Within r2SCAN, ZnVAlO4 (Imma) is found to have a length of lattice vector a of 5.721 Å, a length of lattice vector b of 5.822 Å, a c lattice constant of 8.432 Å, a crystal density of 4.903 g/cm^3, an average distance from each atom to its closest neighbor of 1.934 Å and an average distance from Zn to its 4 nearest neighbors of 1.972 Å.
Within r2SCAN, zinc incorporated on the palladium sublattice in VPd12 (Im-3) (1-in-24 replacement) is found to have a length of lattice vector a of 7.330 Å, a mean dopant-site bond length (CN = 11) of 2.724 Å and an atomic volume change ΔΩ/Ω0 of -0.338 %.
Sc3In2Al2N7 (R3m) was studied in r2SCAN, where its length of lattice vector a equals 3.132 Å and its c lattice constant equals 53.59 Å.
Rb2TeO3 (P321) ((0001) biaxial strain, ε = -0.75%) was studied in HSE06, where its length of lattice vector a equals 6.516 Å, its c lattice constant equals 7.629 Å, its crystal density equals 4.102 g/cm^3, its average distance from each atom to its closest neighbor equals 2.209 Å, its minimum first-shell coordination distance d_min of Rb equals 2.845 Å and its longest Rb bond length in the first coordination shell equals 3.234 Å.
Within r2SCAN, Au4Si (Im-3m) is found to have a length of lattice vector a of 5.784 Å, a crystal density of 14.00 g/cm^3 and an average distance from each atom to its closest neighbor of 2.505 Å.
Experiment gives CdGeP2 (chalcopyrite, I-42d) a = 5.74, c = 10.776 Å (298 K) and a density of 4.48 g/cm³. chalcopyrite CdGeP2 (I-42d) (atomic ordering with I-42d symmetry) was studied in PBEsol, where its length of lattice vector a equals 5.716 Å, its c lattice constant equals 10.84 Å, its crystal density equals 4.632 g/cm^3 and its average distance from each atom to its closest neighbor equals 2.386 Å.
Tin incorporated on the phosphorus sublattice (site 3 of 4) in In2NP (P3m1) (25% Sn-doped) was studied in r2SCAN, where its length of lattice vector a equals 3.836 Å, its c lattice constant equals 26.41 Å, its mean dopant-site bond length (CN = 4) equals 2.857 Å and its atomic volume change ΔΩ/Ω0 equals 3.402 %.
Within PBEsol, Cr7Ga3 (C2/m) (remark: doubtful) is found to have a length of lattice vector a of 12.81 Å, a length of lattice vector b of 4.009 Å, a c lattice constant of 5.056 Å, a crystal density of 7.638 g/cm^3, an average distance from each atom to its closest neighbor of 2.436 Å and a β (conventional cell) of 106.3 deg.
Within r2SCAN, YGa2AlN4 (Pm) is found to have a length of lattice vector a of 5.208 Å, a length of lattice vector b of 3.309 Å, a c lattice constant of 5.873 Å, a crystal density of 5.108 g/cm^3, an average distance from each atom to its closest neighbor of 1.942 Å and a β (conventional cell) of 90.95 deg.
Within r2SCAN, chromium incorporated on the titanium sublattice in HfTi2N (Cmmm) (1-in-18 replacement) is found to have a length of lattice vector a of 4.589 Å, a length of lattice vector b of 8.417 Å, a c lattice constant of 3.034 Å, a mean dopant-site bond length (CN = 2) of 1.961 Å and an atomic volume change ΔΩ/Ω0 of -1.137 %.
Within r2SCAN, Sc2Hf2Pd9Pt3 (I4/mmm) is found to have a length of lattice vector a of 5.620 Å, a c lattice constant of 15.99 Å, a crystal density of 13.08 g/cm^3 and an average distance from each atom to its closest neighbor of 2.804 Å.
Vanadium incorporated on the titanium sublattice (site 1 of 4) in Ti4ZnAl11 (P4mm) (12.5% V-doped) was studied in r2SCAN, where its length of lattice vector a equals 3.872 Å, its c lattice constant equals 16.38 Å, its mean dopant-site bond length (CN = 12) equals 2.786 Å and its atomic volume change ΔΩ/Ω0 equals -0.909 %.
Within PBEsol, In2Al3P5 (R3m) (+2% biaxial strain in the (0001) plane) is found to have a length of lattice vector a of 4.061 Å, a c lattice constant of 48.31 Å, a crystal density of 3.361 g/cm^3, an average distance from each atom to its closest neighbor of 2.420 Å, a minimum first-shell coordination distance d_min of P of 2.356 Å and a longest P bond length in the first coordination shell of 2.553 Å.
Experimentally, C4H2N4S4 (C2/c) has a = 9.706, b = 4.898, c = 18.008 Å (single crystal, 291 K, single-crystal X-ray diffraction, on the paper's own axes). Within HSE06+D3, C4H2N4S4 (C2/c) (P = 3 GPa) is found to have a length of lattice vector a of 9.123 Å, a length of lattice vector b of 4.615 Å, a c lattice constant of 17.09 Å, a crystal density of 2.199 g/cm^3, an average distance from each atom to its closest neighbor of 1.357 Å and a minimum first-shell coordination distance d_min of H of 1.082 Å.
Measurements on EuMnO3 (Pnma) find a = 5.866, b = 7.448, c = 5.34 Å (diffraction, on the paper's own axes). EuMnO3 (Pnma) was studied in PBEsol, where its length of lattice vector a equals 5.353 Å, its length of lattice vector b equals 7.562 Å and its c lattice constant equals 5.337 Å.
Within PBEsol, Rb2Si2Se5 (C2/c) is found to have a length of lattice vector a of 16.12 Å, a length of lattice vector b of 15.92 Å, a c lattice constant of 9.271 Å and a β (conventional cell) of 101.7 deg.
Within HSE06, AgBr3 (R-3m) is found to have a length of lattice vector a of 4.367 Å, a c lattice constant of 23.81 Å, a crystal density of 4.404 g/cm^3 and an average distance from each atom to its closest neighbor of 2.629 Å.
As measured, CdSnO3 (ilmenite, R-3) at ambient pressure has a = 5.454, c = 14.968 Å. As measured, CdSnO3 (perovskite type, Pnma) at ambient pressure has a density of 7.615 g/cm³ (X-ray cell volume). ilmenite CdSnO3 (R-3) (P = 6 GPa) was studied in r2SCAN, where its length of lattice vector a equals 5.448 Å, its c lattice constant equals 14.73 Å, its crystal density equals 7.343 g/cm^3, its average distance from each atom to its closest neighbor equals 2.071 Å and its average Sn-site bond length (6 nearest neighbors) equals 2.070 Å.
SrZnAsH (P3m1) was studied in r2SCAN, where its length of lattice vector a equals 4.212 Å, its c lattice constant equals 4.841 Å, its crystal density equals 5.111 g/cm^3 and its average distance from each atom to its closest neighbor equals 2.098 Å.
Within HSE06, Ca2BiInS5 (Cmc21) (P = 2 GPa) is found to have a length of lattice vector a of 3.928 Å, a length of lattice vector b of 17.18 Å, a c lattice constant of 12.10 Å, a crystal density of 4.589 g/cm^3, an average distance from each atom to its closest neighbor of 2.613 Å and a minimum first-shell coordination distance d_min of S of 2.382 Å.
IrCo (Fddd) was studied in r2SCAN, where its length of lattice vector a equals 5.231 Å, its length of lattice vector b equals 5.232 Å, its c lattice constant equals 7.381 Å, its crystal density equals 16.52 g/cm^3, its average distance from each atom to its closest neighbor equals 2.613 Å and its average distance from Ir to its 12 nearest neighbors equals 2.614 Å.
Experiment gives CaTe (Fm-3m) a = 6.358 Å (cubic). Within OFR2, rock-salt CaTe (Fm-3m) is found to have a length of lattice vector a of 6.307 Å.
Within PBEsol, zinc incorporated on the titanium sublattice in c-TiS2 (1-in-16 replacement) is found to have a length of lattice vector a of 9.639 Å, a mean dopant-site bond length (CN = 6) of 2.483 Å and an atomic volume change ΔΩ/Ω0 of 0.666 %.
In the lab, TiCoSb (F-43m) shows a = 5.883 Å (C1b half-Heusler, X-ray powder diffraction). Within LDA, half-Heusler TiCoSb is found to have a length of lattice vector a of 5.765 Å.